Computed values

CaC2 (I4/mmm), compare: mixture
functional: RPBE
volume V from the Hammer–Hansen–Nørskov functional (RPBE): 16.88 Å³/atom
formation energy computed using the RPBE functional: -0.002 eV/atom
experiment: formation enthalpy = -59.8 kJ/mol, or -0.207 eV/atom (C11, 298 K); CaC2 (P-1): volume = 16.32 Å³/atom (diffraction)